According to r2SCAN, Ti3Ag2 intermetallic (I4/mmm) has a formation enthalpy of 0.00 eV atom⁻¹.
At the r2SCAN level, titanium zirconium tantalum nitride (TiZrTa2N4) (Pmm2) shows a formation enthalpy of -1.54 eV atom⁻¹.
According to MS0, Ru4Mn2SiGe (P4/mmm) (remark: doubtful: it includes the strain energy of another functional's geometry) has a formation enthalpy of -0.47 eV atom⁻¹.
According to r²SCAN+rVV10, Ta4InTe4Se4 (F-43m) has a formation enthalpy of -0.65 eV atom⁻¹.
At the r2SCAN level, calcium cobalt boride (CaCo2B2) (Fddd) shows a formation enthalpy of -0.31 eV atom⁻¹.
As measured, YCu (Pm-3m) has a formation enthalpy of -39 kJ/mol. At the r2SCAN level, YCu intermetallic (Cmcm) shows a formation enthalpy of -0.23 eV atom⁻¹.
At the r²SCAN+U level, Nb2Ni3Pb3Li4O16 (Cm) shows a formation enthalpy of -1.84 eV atom⁻¹.
According to LDA, copper mercury gallium sulfide (CuHg2GaS4) (Aem2) (remark: doubtful: it includes the strain energy of another functional's geometry) has a formation enthalpy of -0.51 eV atom⁻¹.
At the HSE06 level, Zn3Cd2STe4 (R3m) shows a formation enthalpy of -0.60 eV atom⁻¹.
At the r²SCAN+U level, thallium lead plutonium oxide (Tl2PbPu3O12) (P-1) shows a formation enthalpy of -2.01 eV atom⁻¹.
At the r2SCAN level, tantalum boride (TaB) (Cmcm) shows a formation enthalpy of -0.89 eV atom⁻¹.
According to r2SCAN, Sc3N2 (R-3m) has a formation enthalpy of -1.74 eV atom⁻¹.
According to PET-OMAD-S (machine-learned potential), Ta2RuRh intermetallic (Fm-3m) has a formation enthalpy of -0.28 eV atom⁻¹.
Measurements on TaN (hexagonal) find a formation enthalpy of -251 kJ/mol (298 K). At the r2SCAN level, tantalum nitride (TaN) (I41md) shows a formation enthalpy of -1.30 eV atom⁻¹.
At the r2SCAN level, zirconium gallium carbide (Zr6GaC4) (P63/mmc) shows a formation enthalpy of -0.89 eV atom⁻¹.
At the PET-OMat-S (machine-learned potential) level, RbCsAsBr5 (Imm2) shows a formation enthalpy of -1.29 eV atom⁻¹.